orthorhombic C₂HN₃ in Cmc2₁, no. 36, absolute temperature 600 K | r2SCAN | median group velocity vg of the heat carriers: 8.4 km s⁻¹
tetragonal MnNi₅Zn₄ in P4/mmm, no. 123 | r2SCAN | volume: 11.7 Å3/atom
trigonal Mg₂O₄Si in P-3m1, no. 164, (0001) biaxial strain, ε = +2% | r2SCAN | softest optical mode frequency at q = 0 (negative if unstable): 160.7 cm-1 | direction-averaged optical dielectric constant: 2.697 | n∞ (orientational average): 1.642 | optical birefringence (extraordinary minus ordinary): 0.017 [measured: unstrained Mg2O4Si (forsterite, Pnma): size of the birefringence 0.035 (at 589 nm, gamma minus alpha); unstrained Mg2O4Si (olivine): refractive index 1.651 (at 589 nm, mean index)]
BaSn(PO4)2 in C2/m, O vacancy, site 4i at 0.31 0 0.88, in the growth that favours it most | r2SCAN with HSE06 band edges (remark: further charges may be stable) | formation energy in the +1 charge state with the Fermi level at the valence band maximum: -1.05 eV | formation energy in the 0 charge state with the Fermi level at the valence band maximum: 1.46 eV
tetragonal Cu₅HfSc₄(101) surface in P4/mmm, no. 123, slab thickness = 9.4 Å | PET-OMAD-S (machine-learned potential) | surface energy per unit area: 1.74 J/m^2
orthorhombic FNSi in Pmn2₁, no. 31, absolute temperature 300 K | r2SCAN+rVV10 | lattice thermal conductivity: 31 W/(m·K) | lattice thermal conductivity without isotope scattering: 32 W/(m·K) | κL at 100 nm grain size: 22 W/(m·K) | thermal diffusivity α (lattice only): 14 mm²/s | isochoric heat capacity Cv: 2.23 MJ/(m³ K) | heat-capacity-weighted anharmonic linewidth (% of frequency): 0.82
orthorhombic CaO₅Ti₂ in Cmcm, no. 63 | r2SCAN | incompressibility: 148 GPa
hexagonal NiOSZn in P6₃mc, no. 186 | r2SCAN | incompressibility: 114 GPa
orthorhombic Bi₂TeY₃ in Immm, no. 71 | r2SCAN+rVV10 | electronic density of states at the Fermi level N(EF): 0.32 per eV per atom
monoclinic Br₈Na₃PdTl₃ in C2/m, no. 12 | r2SCAN+rVV10 | mean Bader charge on sodium atoms: 0.87 e | mean Bader charge on thallium atoms: 0.68 e | mean Bader charge on palladium atoms: 0.49 e | mean Bader charge on bromine atoms: -0.64 e
wurtzite ZnO in P63mc, Ga on Zn's site next to Li on Zn's site | HSE06 | M_tot (q = 0): 0 μ_B
monoclinic Ga₂O₃ | r2SCAN | αa (300 K): 4.0 ppm/°C | linear thermal expansion coefficient αb at 300 K: 6.2 ppm/°C | linear thermal expansion coefficient along the c axis at 300 K: 5.9 ppm/°C [measured: linear thermal expansion coefficient 3.65 10⁻⁶/K (295 K, powder X-ray diffraction), linear thermal expansion coefficient 4.24 10⁻⁶/K (along c, 295 K, powder X-ray diffraction)]
monoclinic Lu₆O₁₇Si₄ in P2/c, no. 13 | r2SCAN | 44 component of the elastic stiffness tensor in Voigt notation: 49.1 GPa | 55 component of the elastic stiffness tensor in Voigt notation: 94.1 GPa | 66 component of the elastic stiffness tensor in Voigt notation: 58.8 GPa | 15 component of the elastic stiffness tensor in Voigt notation: -7.1 GPa | 25 component of the elastic stiffness tensor in Voigt notation: -7.5 GPa | 35 component of the elastic stiffness tensor in Voigt notation: 2.9 GPa
Sr on Cd2SeTe(110) | r2SCAN with HSE06 band edges (remark: this method failed a lab check: a barrier's change between two contacts on one III–V crystal; this method failed a lab check: a barrier's change between two nitrides or other such compounds on Si or Ge) | ΦBn: -0.50 eV | ΦBp: 1.59 eV
trigonal La₃N₂O in P-3m1, no. 164 | r2SCAN | mean Bader charge on lanthanum atoms: 1.72 e | mean Bader charge on oxygen atoms: -1.46 e | mean Bader charge on nitrogen atoms: -1.84 e
monoclinic AlGaIn₂Te₄ in Cm, no. 8 | PBEsol | volume: 29.5 Å3/atom